At the DFT-r2SCAN level, LaMgB3O7 [Cmme] shows a field gradient Vzz (La) of -17.0 ×10²¹ V/m², a field gradient's asymmetry (La) of 0.96, a quadrupole coupling size (La) of 84.7 MHz, a highest NQR line (La) of 16.3 MHz, a field gradient Vzz (Mg) of -2.35 ×10²¹ V/m² and a field gradient's asymmetry (Mg) of 0.88.
At the HSE06 + SOC level, HgGeSe [P3m1, #156] shows a undoped carriers of each sign (300 K) of 3.1e+17 per cm³, a undoped carriers of each sign (600 K) of 5.8e+18 per cm³ and a undoped carriers of each sign (900 K) of 2e+19 per cm³.
According to DFT-r2SCAN, Ta3Co3C [Fd-3m] has a mean Bader basin volume (Ta) of 13.8 Å³, a mean Bader basin volume (Co) of 12.8 Å³ and a mean Bader basin volume (C) of 10.7 Å³.
At the r2SCAN+rVV10 level, Hg$_3$Ta$_2$(SO$_4$)F$_{10}$ [Fdd2, #43] shows a nearest neighbours (S–O) of 1.46 Å, a nearest neighbours (Ta–F) of 1.88 Å, a nearest neighbours (Hg–O) of 2.27 Å and a nearest neighbours (Hg–Hg) of 2.57 Å.
At the DFT-r2SCAN level, PtAs2 [Pnnm] shows a field gradient Vzz (As) of 8.05 ×10²¹ V/m², a field gradient's asymmetry (As) of 0.41, a quadrupole coupling size (As) of 60.5 MHz and a highest NQR line (As) of 31.1 MHz.
According to DFT-r2SCAN, Zn2In2Bi [P4/mbm] (remark: metallic, and in good metals electrons carry most of the heat) has a bulk over shear modulus of 5.24, a longitudinal sound speed of 2.76 km/s, a transverse sound speed of 1.08 km/s, a mean sound speed of 1.22 km/s, a Debye temperature of 127 K and a minimum lattice thermal conductivity of 0.34 W/(m K).
At the DFT-r2SCAN level, Ba2AgAu [Amm2] shows a states at the Fermi level per eV per atom of its element (Ba 5d) of 0.94, a states at the Fermi level per eV per atom of its element (Ag 4d) of 0.027 and a states at the Fermi level per eV per atom of its element (Au 5d) of 0.040.
According to DFT-r2SCAN, Sc4NiPd3 [P4/mmm] has a colour CIELAB (L*) of 70, a colour CIELAB (a*) of 5, a colour CIELAB (b*) of 18 and a colour CIELAB (C*) of 19.
At the DFT-PBEsol level, orthorhombic lanthanum ferrite [Pnma, #62] shows a formation energy of -2.47 eV/atom. In the lab, it shows a formation enthalpy of -1374 kJ/mol (298 K).
At the DFT-r2SCAN level, ordered CsNa$_{0.5}$Li$_{0.5}$Te$_{0.75}$Se$_{0.25}$ [Fmm2, #42] shows a static dielectric constant of 10.2.
According to DFT-HSE06, EuNiOSe [P4/nmm, #129] has a calculated gap of one spin of 2.57 eV.
At the DFT-r2SCAN level, MgGa$_2$Al$_6$ [C2/m, #12] shows an elastic constant (C11) of 103 GPa, an elastic constant (C12) of 60.9 GPa, an elastic constant (C13) of 62.5 GPa, an elastic constant (C22) of 108 GPa, an elastic constant (C23) of 58.7 GPa and an elastic constant (C33) of 110 GPa.
At the DFT-r2SCAN level, YCu$_2$Sb$_2$ [P4/nmm, #129] shows a magnetic moment of 0.00 μB/atom.
At the DFT-PBEsol level, Ir3Pd5 [Cmmm] shows a volume of 14.3 Å³/atom.
According to r2SCAN+rVV10, Mg$_2$CdSb$_2$ [P3m1, #156] has an electron density of states mass of 0.63 m_e, an effective density of conduction states at 300 K of 1.2e+19 per cm³, a distance to the next conduction band of 1.38 eV, a hole mass of 0.43 m_e, a hole density of states mass of 0.93 m_e and an effective density of valence states at 300 K of 2.2e+19 per cm³.
According to DFT-r2SCAN, Mn$_2$CoPo$_3$ [P6$_3$/mmc, #194] has a shear modulus of 19 GPa and a Young's modulus of 53 GPa.